Tl2SnSeS (R3m); r2SCAN+rVV10; ΔHf -0.4 eV atom⁻¹
TiSiC2 (R3m); r2SCAN; ΔHf -0.2 eV atom⁻¹
BiSI (Pnma); r2SCAN+rVV10; ΔHf -0.5 eV atom⁻¹ [observed: formation enthalpy -0.4187 eV/atom (powder, 298 K, EMF with an ionic-liquid electrolyte)]
V2CP MAX phase (P63/mmc); r2SCAN; ΔHf -0.8 eV atom⁻¹
HgAuSCl (P21/m); r2SCAN; ΔHf -0.4 eV atom⁻¹
CuZnN (F-43m); r2SCAN; ΔHf 0.4 eV atom⁻¹
YAg2B2C (I4/mmm); r2SCAN; ΔHf -0.1 eV atom⁻¹
scandium aluminum germanide ScAlGe (Cmcm); r2SCAN; ΔHf -0.6 eV atom⁻¹
Hf2SnN3 (R-3m); r2SCAN+rVV10; ΔHf -1.5 eV atom⁻¹
hafnium zirconium titanium oxide HfZr2TiO8 (C2/m); PBEsol; ΔHf -3.4 eV atom⁻¹
yttrium aluminum nitride YAlN2 (P3m1); PBEsol; ΔHf -1.3 eV atom⁻¹
BaLa2GeF4 (R-3m); r2SCAN+rVV10; ΔHf -3.3 eV atom⁻¹
LiTiVO4 (Imma); r2SCAN; ΔHf -2.9 eV atom⁻¹
potassium tin arsenide KSnAs (P63mc); LDA; ΔHf -0.4 eV atom⁻¹
dehydrated K-natrolite (K2Al2Si3O10); r2SCAN; ΔHf -3.0 eV atom⁻¹
Be3HCl5 (C2/m); r2SCAN+rVV10; ΔHf -1.4 eV atom⁻¹
TaPt3 intermetallic (Pmmn); PBE; ΔHf -0.7 eV atom⁻¹
WO(PO4) (Pna21); r2SCAN+U; ΔHf -2.3 eV atom⁻¹
copper manganese indium selenide CuMn2InSe4 (P42/nmc); PBE; ΔHf -0.4 eV atom⁻¹
InB2P3 (I-4m2); PBEsol; ΔHf 0.0 eV atom⁻¹
BiBO3 (P21/c); r2SCAN; ΔHf -2.0 eV atom⁻¹
post-perovskite Al2O3; HSE06; ΔHf -2.9 eV atom⁻¹ [observed: Al2O3 (rhombohedral, R-3c): formation enthalpy -1675.7 kJ/mol (298 K)]
RhCu5Al2 (R-3m); PBEsol; ΔHf -0.2 eV atom⁻¹
ScTiN2 (I41/amd); r2SCAN; ΔHf -2.0 eV atom⁻¹